Simulation summary

When triclinic Au$_{2}$HPS$_{4}$ [P1] is calculated with GGA-PBEsol, the average volume per atom is 21.7 Å³ per atom.
When rhombohedral Mg$_{4}$ZnSn [R$\bar{3}$m] is calculated with r²SCAN, the principal EFG component V$_{zz}$ at the Zn site is -2.33 ×10²¹ V/m², the η$_{Q}$(Zn) is 0.00, the Zn NQCC (absolute value) is 6.88 MHz, the highest-frequency Zn NQR line is 2.06 MHz, the principal EFG component V$_{zz}$ at the Sn site is 9.97 ×10²¹ V/m² and the η$_{Q}$(Sn) is 0.00.
When cubic SrCaCu$_{2}$ [Fm$\bar{3}$m] is calculated with PET-MAD-S 1.6 (machine-learned potential) (remark: without LO-TO splitting), the highest Γ-point phonon frequency is 175 cm-1.
We ran r2SCAN+U on orthorhombic BaSrFe$_{4}$O$_{8}$ [Cmc2$_{1}$] and found that its C$_{44}$ is 36.0 GPa, its C$_{55}$ is 30.8 GPa and its C$_{66}$ is 33.0 GPa.
When Sn7C7Si2 [P3m1] is calculated with MS1, the N(E) within ~0.4 eV of E$_{F}$ is 0.222 states/eV per atom.
When Mn6NiGaN2 [Fm-3m] is calculated with r²SCAN, the Bader volume averaged over Mn sites is 11.3 Å^3, the Bader volume averaged over Ni sites is 16.5 Å^3, the Bader volume averaged over Ga sites is 18.1 Å^3 and the Bader volume averaged over N sites is 9.4 Å^3.
We ran GGA-PBEsol on the (010) surface of ScBi3O6 [P21/c] (6.2 Å film) and found that its surface energy per unit area is 0.55 J/m².
In experiments on NaAsS2 (P21/c), the density is 2.86 g/cm³ (monoclinic, directly measured density). When monoclinic NaAsS$_{2}$ [P2$_{1}$/c] is calculated with r2SCAN+rVV10, the theoretical density is 2.96 g/cm^3, the formation energy with respect to competing phases is -43 meV/atom and the cohesion energy is 3.30 eV/atom.
When cubic Sc$_{2}$ZrAg [Fm$\bar{3}$m] is calculated with r²SCAN, the average volume per atom is 21.6 Å³ per atom.
We ran HSE on a fluorine self-interstitial in orthorhombic PtOF$_{2}$ [Pca2$_{1}$] and found that its (+1/0) charge transition level above the VBM is 0.15 eV, its (+1/0) charge transition level below the CBM is 2.26 eV, its (0/-1) charge transition level above the VBM is 2.37 eV and its (0/-1) charge transition level below the CBM is 0.05 eV.
We ran r2SCAN+U on monoclinic MgCr$_{2}$Ge$_{4}$O$_{12}$ [C2] and found that its saturation magnetisation μ_0M_s is 0.31 T.
We ran r2SCAN+rVV10 on SrPtSb [P63/mmc] and found that its bare Drude plasma energy is 4.63 eV, its lowest bare plasma energy over all polarisations is 1.79 eV, its lowest plasmon energy is 3.29 eV, its photon-energy span of the clear window above the plasmon is 0.00 eV, its plasmonic FOM (−Re ε/Im ε) at 633 nm is 0.69 and its solar absorptivity of the opaque material is 51 %.
We ran HSE06+SOC on n-type carriers in monoclinic InSbSe [Cm] and found that its Seebeck coefficient at 900 K and a carrier concentration of 1e+18 cm⁻³ is -505 uV/K, its Seebeck coefficient at 900 K and a carrier concentration of 1e+19 cm⁻³ is -314 uV/K and its Seebeck coefficient at 900 K and a carrier concentration of 1e+20 cm⁻³ is -171 uV/K.
We ran r²SCAN on orthorhombic CaMg$_{2}$Ni [Cmcm] and found that its CIE L* is 85, its CIELAB a* (+ red, − green) is 0.00, its b* (CIELAB color) is -2 and its C* is 2.
When BeHgCuS3 [Imm2] is calculated with GGA-PBEsol, the power reflection coefficient at 589 nm is 19.93 %, the refractive index at a wavelength of 589 nm is 2.546, the absorption index k at 589 nm is 0.383, the refractive index at a wavelength of 193 nm is 2.763 and the absorption index k at 193 nm is 1.603.
We ran r2SCAN+U on monoclinic MgCo$_{2}$V$_{2}$O$_{8}$ [Pm] and found that its effective density of states in the valence band at room temperature is 3.9e+20 per cm³, its spacing between the uppermost valence band and the next one of like spin is 0.00 eV and its energy separation between the spin-up and spin-down valence-band maxima is 0.09 eV.
We ran r2SCAN+U shifted to the HSE06 gap on monoclinic Mn$_{2}$(SO$_{4}$)$_{3}$ [P2$_{1}$/c] and found that its direct-transition absorption onset at α = 1 × 10⁴ cm⁻¹ is 2.84 eV, its calculated offset of the absorption onset above the band gap is 0.08 eV, its direct-transition absorption onset at α = 10 × 10⁴ cm⁻¹ is 3.03 eV, its linear absorption coefficient (direct transitions, 589 nm) is 0.00 per μm and its ideal PCE at 0.5 μm absorber thickness (direct transitions only) is 6.5 %.
When rhombohedral K$_{4}$Pu$_{3}$SbTe$_{8}$ [R$\bar{3}$m] is calculated with r2SCAN+rVV10, the band center ε_5s − E$_{VBM}$ of occupied Sb states is -8.43 eV, the antimony 5p occupation number per atom is 2.5, the tellurium 5s occupation number per atom is 1.7, the band center ε_5s − E$_{VBM}$ of occupied Te states is -10.32 eV, the tellurium 5p occupation number per atom is 4.6 and the band center ε_5p − E$_{VBM}$ of occupied Te states is -1.82 eV.
When antisite strontium on the zinc sublattice in orthorhombic Sr$_{2}$ZnP$_{2}$ [Ibam] (at the defect's most favorable μ limit) is calculated with r2SCAN+rVV10 with HSE06 band edges, the ΔH$_{f}$ (E$_{F}$ = E$_{VBM}$ + E$_{g}$/2) is 1.58 eV.
When tetragonal Ac$_{2}$CuO$_{4}$ [I4/mmm] is calculated with HSE, the maximum absolute local magnetic moment on Cu (atomic-sphere integration) is 0.65 μB.
We ran r2SCAN shifted to the HSE06 gap on cubic NaAmIrH$_{6}$ [F$\bar{4}$3m] and found that its long-wavelength refractive index is 2.47, its ε$_{inf}$ is 6.12, its refractive index at a wavelength of 589 nm is 2.06, its direct-transition absorption onset at α = 1 × 10⁴ cm⁻¹ is 1.23 eV, its calculated offset of the absorption onset above the band gap is 0.01 eV and its direct-transition absorption onset at α = 10 × 10⁴ cm⁻¹ is 1.43 eV.
When half-Heusler LiZnAs [F$\bar{4}$3m] is calculated with r²SCAN, the zinc 3d occupation number per atom is 10, the band center ε_3d − E$_{VBM}$ of occupied Zn states is -7.31 eV, the arsenic 4s occupation number per atom is 1.7, the band center ε_4s − E$_{VBM}$ of occupied As states is -11.10 eV, the arsenic 4p occupation number per atom is 4.8 and the band center ε_4p − E$_{VBM}$ of occupied As states is -2.81 eV.
When orthorhombic Sr$_{2}$TaN$_{3}$ [Cmcm] is calculated with r²SCAN, the principal EFG component V$_{zz}$ at the Sr site is -5.85 ×10²¹ V/m², the η$_{Q}$(Sr) is 0.08, the Sr NQCC (absolute value) is 43.1 MHz, the highest-frequency Sr NQR line is 7.18 MHz, the principal EFG component V$_{zz}$ at the Ta site is 17.4 ×10²¹ V/m² and the η$_{Q}$(Ta) is 0.34.
We ran GGA-PBEsol on SrZrPbO5 [P-1] and found that its bulk modulus B is 74 GPa.
We ran r²SCAN on tetragonal ZrCo$_{3}$Al$_{2}$ [P4/mmm] and found that its reflectance at a wavelength of 450 nm is 47 %, its reflectance at a wavelength of 550 nm is 50 %, its reflectance at a wavelength of 633 nm is 52 % and its reflectance at a wavelength of 650 nm is 52 %.
When monoclinic ZnNiF$_{5}$ [P2$_{1}$/c] is calculated with r2SCAN+U, the ratio of bulk to shear moduli (K/G) is 1.81, the longitudinal wave speed c$_{L}$ is 5.17 km/s, the transverse elastic wave velocity v$_{t}$ is 2.91 km/s, the average sound velocity is 3.24 km/s, the Debye temperature T$_{D}$ is 429 K and the κ$_{min}$ is 1.2 W/mK.
When orthorhombic CdVO$_{3}$Cl [Pnma] is calculated with r²SCAN, the energy above hull (E$_{hull}$) is 4 meV/atom, the cohesion energy is 4.66 eV/atom and the theoretical density is 4.14 g/cm^3.
When a tetragonal PtGaSi(101) slab [P4/nmm] (film thickness 10.1 Å) is calculated with r²SCAN (remark: doubtful), the N(E) within ~0.2 eV of E$_{F}$ is 0.451 states/eV per atom.
We ran r²SCAN on Y8C3NS4 [R-3m] and found that its interband part of Im ε(ω) at a photon energy of 3 eV is 4.6 and its interband part of Im ε(ω) at a photon energy of 5 eV is 6.7.
We ran r²SCAN on Zr2Pt2AlSb [I-42d] and found that its √⟨u_c²⟩ of Sb at 298 K is 0.067 Å and its root-mean-square displacement of antimony perpendicular to the c axis at 298 K is 0.065 Å.
In the lab, GaAl2N3 (alloy, P63mc) shows a band gap of 4.87 eV (film, optical transmittance and reflectance). When GaAl2N3 [Imm2] (-1% biaxial strain in the (001) plane) is calculated with HSE, the calculated lowest direct bandgap is 4.650 eV.
When Na4SiCN4 [C2/m] is calculated with PET-MAD-S 1.6 (machine-learned potential), the minimum optical phonon frequency ω$_{min}$ at the Γ point (imaginary modes negative) is 97.61 cm-1.